Simulation summary

[PBEsol] beta-cristobalite SiO2 [I-42d]: mean linear thermal expansion coefficient at 300 K = 11.37 10⁻⁶/K, thermal expansion coefficient across the c axis at 300 K = 17.54 10⁻⁶/K, thermal expansion coefficient along the c axis at 300 K = -0.979 10⁻⁶/K, mean Grüneisen parameter at 300 K = 0.433, heat capacity at constant pressure at 300 K = 45.45 J/(mol K), entropy at 298.15 K = 42.81 J/(mol K) [observed: SiO2 (P3221): linear thermal expansion coefficient = 7.5 10⁻⁶/K (along c, 298.15 K, fit to critically evaluated published measurements); SiO2 (alpha quartz, P3121): standard entropy = 41.46 J/(mol K) (single crystal, 298.15 K); SiO2 (amorphous): linear thermal expansion coefficient = 0.5 10⁻⁶/K (300 K); SiO2 (quartz, P3121): linear thermal expansion coefficient = 14 10⁻⁶/K (in the basal plane, typical value), Grüneisen parameter = 0.667; SiO2 (α-quartz, P3121): heat capacity = 44.7 J/(mol K) (293 K)]
[r2SCAN] Ba2Ge [Fm-3m]: mean linear thermal expansion coefficient at 300 K = 16.88 10⁻⁶/K, mean Grüneisen parameter at 300 K = 1.179, heat capacity at constant pressure at 300 K = 75.21 J/(mol K), entropy at 298.15 K = 154.62 J/(mol K)
[PET-OMAD-S (machine-learned potential)] Al3GaO6 [Cm]: mean linear thermal expansion coefficient at 300 K = 5.523 10⁻⁶/K, mean Grüneisen parameter at 300 K = 1.026, heat capacity at constant pressure at 300 K = 169.7 J/(mol K), entropy at 298.15 K = 134.9 J/(mol K)
[PET-OMAD-S (machine-learned potential)] face-centered cubic Ru: mean linear thermal expansion coefficient at 300 K = 7.340 10⁻⁶/K, mean Grüneisen parameter at 300 K = 2.466, heat capacity at constant pressure at 300 K = 23.89 J/(mol K), entropy at 298.15 K = 30.32 J/(mol K) [observed: Ru (P63/mmc): heat capacity = 24.1 J/(mol K) (298.15 K, evaluated compilation); Ru (hcp, P63/mmc): linear thermal expansion coefficient = 6.4 10⁻⁶/K, standard entropy = 28.53 J/(mol K) (298 K)]
[PBEsol] PdTe2 [P-3m1]: mean linear thermal expansion coefficient at 300 K = 12.14 10⁻⁶/K, mean Grüneisen parameter at 300 K = 1.454, heat capacity at constant pressure at 300 K = 74.73 J/(mol K), entropy at 298.15 K = 123.45 J/(mol K) [observed: linear thermal expansion coefficient = 30 10⁻⁶/K (Cd(OH)2 (C6) type, along c, 293 to 557 K, high-temperature X-ray diffraction), heat capacity = 18.31 cal/(mol K) (298 K), standard entropy = 30.25 cal/(mol K) (298 K)]
[r2SCAN] monoclinic Si2Se3S [C2]: mean linear thermal expansion coefficient at 300 K = 10.04 10⁻⁶/K, mean Grüneisen parameter at 300 K = 0.523, heat capacity at constant pressure at 300 K = 130.80 J/(mol K), entropy at 298.15 K = 178.44 J/(mol K)
[PET-OMAD-S (machine-learned potential)] calcite-type InBO3 [R-3c]: mean linear thermal expansion coefficient at 300 K = 4.419 10⁻⁶/K, mean Grüneisen parameter at 300 K = 0.798, heat capacity at constant pressure at 300 K = 81.45 J/(mol K), entropy at 298.15 K = 79.85 J/(mol K)
[PET-OMAD-S (machine-learned potential)] lonsdaleite Ge: mean linear thermal expansion coefficient at 300 K = 10.43 10⁻⁶/K, mean Grüneisen parameter at 300 K = 1.146, heat capacity at constant pressure at 300 K = 23.43 J/(mol K), entropy at 298.15 K = 33.28 J/(mol K) [observed: Ge (Fd-3m): Grüneisen parameter = 0.72 (298 K); Ge (cubic, Fd-3m): standard entropy = 31.09 J/(mol K) (298.15 K); Ge (diamond, Fd-3m): linear thermal expansion coefficient = 5.9 10⁻⁶/K (300 K), heat capacity = 23.2 J/(mol K) (300 K)]
[PBEsol] cubic Sc4Ru3Ir [Im-3m]: mean linear thermal expansion coefficient at 300 K = 8.638 10⁻⁶/K, mean Grüneisen parameter at 300 K = 1.724, heat capacity at constant pressure at 300 K = 192.32 J/(mol K), entropy at 298.15 K = 249.68 J/(mol K)
[r2SCAN] atokite (Pd3Sn): mean linear thermal expansion coefficient at 300 K = 13.50 10⁻⁶/K, mean Grüneisen parameter at 300 K = 2.741, heat capacity at constant pressure at 300 K = 99.60 J/(mol K), entropy at 298.15 K = 155.76 J/(mol K) [observed: linear thermal expansion coefficient = 12.8 10⁻⁶/K (293 K)]
[PBEsol] orthorhombic Ti3SnO8 [C222]: mean linear thermal expansion coefficient at 300 K = 3.349 10⁻⁶/K, mean Grüneisen parameter at 300 K = 0.697, heat capacity at constant pressure at 300 K = 224.8 J/(mol K), entropy at 298.15 K = 212.3 J/(mol K)
[PBEsol] tetragonal Ru2HfSi [P4/mmm]: mean linear thermal expansion coefficient at 300 K = 7.639 10⁻⁶/K, mean Grüneisen parameter at 300 K = 2.113, heat capacity at constant pressure at 300 K = 93.28 J/(mol K), entropy at 298.15 K = 115.40 J/(mol K)
[r2SCAN] cubic Nb6RhPt [Pm-3]: mean linear thermal expansion coefficient at 300 K = 6.029 10⁻⁶/K, mean Grüneisen parameter at 300 K = 1.655, heat capacity at constant pressure at 300 K = 196.56 J/(mol K), entropy at 298.15 K = 276.56 J/(mol K)
[r2SCAN] half-Heusler TiPtGe: mean linear thermal expansion coefficient at 300 K = 6.891 10⁻⁶/K, mean Grüneisen parameter at 300 K = 1.593, heat capacity at constant pressure at 300 K = 69.90 J/(mol K), entropy at 298.15 K = 90.66 J/(mol K)
[PET-OMAD-S (machine-learned potential)] L12 Pd3Pb: mean linear thermal expansion coefficient at 300 K = 15.69 10⁻⁶/K, mean Grüneisen parameter at 300 K = 2.746, heat capacity at constant pressure at 300 K = 100.80 J/(mol K), entropy at 298.15 K = 165.60 J/(mol K)
[PET-OMAD-S (machine-learned potential)] rhombohedral LuGaB2O6 [R-3]: mean linear thermal expansion coefficient at 300 K = 4.330 10⁻⁶/K, mean Grüneisen parameter at 300 K = 0.686, heat capacity at constant pressure at 300 K = 164.4 J/(mol K), entropy at 298.15 K = 163.8 J/(mol K)
[PBEsol] cubic AuIn2 [Fm-3m]: mean linear thermal expansion coefficient at 300 K = 18.33 10⁻⁶/K, mean Grüneisen parameter at 300 K = 2.144, heat capacity at constant pressure at 300 K = 76.74 J/(mol K), entropy at 298.15 K = 140.19 J/(mol K)
[r2SCAN] alpha-cristobalite GeO2: mean linear thermal expansion coefficient at 300 K = 15.87 10⁻⁶/K, mean Grüneisen parameter at 300 K = 0.489, heat capacity at constant pressure at 300 K = 52.80 J/(mol K), entropy at 298.15 K = 58.29 J/(mol K) [observed: GeO2 (amorphous): linear thermal expansion coefficient = 7.6 10⁻⁶/K (298 to 573 K), Grüneisen parameter = 0.2 (293 K); GeO2 (hexagonal, P3121): heat capacity = 52.1 J/(mol K); GeO2 (phase not stated): standard entropy = 13.21 cal/(mol K) (298 K)]
[PET-OMAD-S (machine-learned potential)] theta-TaN [P-6m2]: mean linear thermal expansion coefficient at 300 K = 5.435 10⁻⁶/K, mean Grüneisen parameter at 300 K = 1.705, heat capacity at constant pressure at 300 K = 38.68 J/(mol K), entropy at 298.15 K = 37.26 J/(mol K) [observed: TaN (hcp): linear thermal expansion coefficient = 3.6 10⁻⁶/K; TaN (phase not stated): heat capacity = 42.1 J/(mol K) (298 K), standard entropy = 42.7 J/(mol K) (298 K)]
[PET-OMAD-S (machine-learned potential)] delafossite AgGaO2 [R-3m]: mean linear thermal expansion coefficient at 300 K = 8.367 10⁻⁶/K, mean Grüneisen parameter at 300 K = 1.290, heat capacity at constant pressure at 300 K = 81.04 J/(mol K), entropy at 298.15 K = 90.80 J/(mol K)
[r2SCAN] CuInSe2 [P-4m2]: mean linear thermal expansion coefficient at 300 K = 8.372 10⁻⁶/K, mean Grüneisen parameter at 300 K = 0.963, heat capacity at constant pressure at 300 K = 96.36 J/(mol K), entropy at 298.15 K = 158.76 J/(mol K) [observed: CuInSe2 (I-42d): linear thermal expansion coefficient = 6.6 10⁻⁶/K, standard entropy = 163 J/(mol K) (298 K, EMF)]
[r2SCAN] tetragonal Ga2S2Te [I41md]: mean linear thermal expansion coefficient at 300 K = 8.747 10⁻⁶/K, mean Grüneisen parameter at 300 K = 0.556, heat capacity at constant pressure at 300 K = 114.15 J/(mol K), entropy at 298.15 K = 165.50 J/(mol K)
[PBEsol] cubic Sc4P3S [Pm-3m]: mean linear thermal expansion coefficient at 300 K = 9.819 10⁻⁶/K, mean Grüneisen parameter at 300 K = 1.527, heat capacity at constant pressure at 300 K = 179.76 J/(mol K), entropy at 298.15 K = 185.28 J/(mol K)
[r2SCAN] cubic CaIn3Pd4 [Im-3m]: mean linear thermal expansion coefficient at 300 K = 19.98 10⁻⁶/K, mean Grüneisen parameter at 300 K = 2.980, heat capacity at constant pressure at 300 K = 206.32 J/(mol K), entropy at 298.15 K = 348.80 J/(mol K)
[PBEsol] cubic Sc4Ni3PtSb4 [P-43m]: mean linear thermal expansion coefficient at 300 K = 9.489 10⁻⁶/K, mean Grüneisen parameter at 300 K = 1.639, heat capacity at constant pressure at 300 K = 284.0 J/(mol K), entropy at 298.15 K = 374.6 J/(mol K)
[PET-OMAD-S (machine-learned potential)] Sc2TiGeO7 [Cm]: mean linear thermal expansion coefficient at 300 K = 3.461 10⁻⁶/K, mean Grüneisen parameter at 300 K = 0.584, heat capacity at constant pressure at 300 K = 204.5 J/(mol K), entropy at 298.15 K = 197.6 J/(mol K)
[PBEsol] chalcopyrite CuAlSe2: mean linear thermal expansion coefficient at 300 K = 6.447 10⁻⁶/K, mean Grüneisen parameter at 300 K = 0.788, heat capacity at constant pressure at 300 K = 92.20 J/(mol K), entropy at 298.15 K = 134.20 J/(mol K)
[PET-OMAD-S (machine-learned potential)] tetragonal Pd4S3O [I-42m]: mean linear thermal expansion coefficient at 300 K = 7.064 10⁻⁶/K, mean Grüneisen parameter at 300 K = 0.935, heat capacity at constant pressure at 300 K = 173.76 J/(mol K), entropy at 298.15 K = 217.92 J/(mol K)
[r2SCAN] tetragonal Ga5AsSb4 [I-4m2]: mean linear thermal expansion coefficient at 300 K = 6.052 10⁻⁶/K, mean Grüneisen parameter at 300 K = 0.724, heat capacity at constant pressure at 300 K = 237.6 J/(mol K), entropy at 298.15 K = 374.8 J/(mol K)
[r2SCAN] hexagonal V5WN6 [P-62m]: mean linear thermal expansion coefficient at 300 K = 4.444 10⁻⁶/K, mean Grüneisen parameter at 300 K = 1.523, heat capacity at constant pressure at 300 K = 202.8 J/(mol K), entropy at 298.15 K = 137.8 J/(mol K)
[PBEsol] scheelite-type ZrGeO4: mean linear thermal expansion coefficient at 300 K = 4.436 10⁻⁶/K, mean Grüneisen parameter at 300 K = 1.021, heat capacity at constant pressure at 300 K = 108.90 J/(mol K), entropy at 298.15 K = 96.48 J/(mol K)
[PBEsol] ilmenite-type MgSnO3: mean linear thermal expansion coefficient at 300 K = 7.632 10⁻⁶/K, mean Grüneisen parameter at 300 K = 1.242, heat capacity at constant pressure at 300 K = 95.40 J/(mol K), entropy at 298.15 K = 83.55 J/(mol K)